Simulation summary

compound	space group	case	theory	remark	result	measured
orthorhombic MgNi<sub>2</sub>P	Pnma, no. 62	-	DFT-r2SCAN	-	average volume per atom 12.6 Å^3/atom	-
cubic Ti<sub>2</sub>Rh<sub>6</sub>B	Fm-3m, no. 225	-	PET-MAD-S 1.6 (machine-learned potential)	-	formation energy per atom -0.74 eV/atom	-
monoclinic RuPSe	P2<sub>1</sub>/c, no. 14	+0.75% isotropic strain within the (001) plane	PET-OMat-S (machine-learned potential)	-	average volume per atom 16.8 Å^3/atom	-
trigonal manganese tantalate	P-31m, no. 162	-	r2SCAN+U	-	average volume per atom 12.1 Å^3/atom	MnTa2O6 (Pbcn): volume = 11.71 Å³/atom (diffraction)
monoclinic LaYO<sub>2</sub>(O<sub>2</sub>)	Cm, no. 8	-	DFT-r2SCAN	-	La RMS displacement per axis at 298 K 0.066 Å; Y RMS displacement per axis at 298 K 0.068 Å; O RMS displacement per axis at 298 K 0.083 Å	-
Ba2OSe	Pmn21	-	r2SCAN+rVV10	-	formation energy per atom -2.51 eV/atom	-
AgBi2IrO8	Cmmm	-	DFT-HSE06	-	highest Ir on-site moment magnitude within atom-centered spheres 0.84 μB; highest O on-site moment magnitude within atom-centered spheres 0.13 μB	-
LaCO	C2/m	-	DFT-PBEsol	without LO-TO splitting	ω<sub>max</sub>(Γ) 1874 cm⁻¹	-
tetragonal SrRhGe<sub>3</sub>	I4mm, no. 107	-	DFT-r2SCAN	-	ħω_p,a 4.0 eV; c-axis plasma frequency 4.7 eV	-
tetragonal Sr<sub>2</sub>Au<sub>4</sub>ZnGe<sub>3</sub>	P-4m2, no. 115	-	DFT-r2SCAN	-	Ge 4p orbital occupancy per atom 3.4; occupied Ge 4p band center relative to the Fermi level -3.18 eV	-
RbLi2F3	Immm	-	SevenNet-l3i5 (machine-learned potential)	-	lowest zone-center optical phonon frequency (negative if imaginary) 85.47 cm⁻¹	-
Ca4ZnPb2	R-3m	on the lattice of Ca4HgPb2	PET-MAD-S 1.6 (machine-learned potential)	-	Hill shear modulus 22.97 GPa; Hill-averaged Young's modulus 54.30 GPa; C<sub>11</sub> 59.35 GPa; C<sub>12</sub> 13.28 GPa; C<sub>13</sub> 12.57 GPa; C<sub>33</sub> 60.58 GPa	-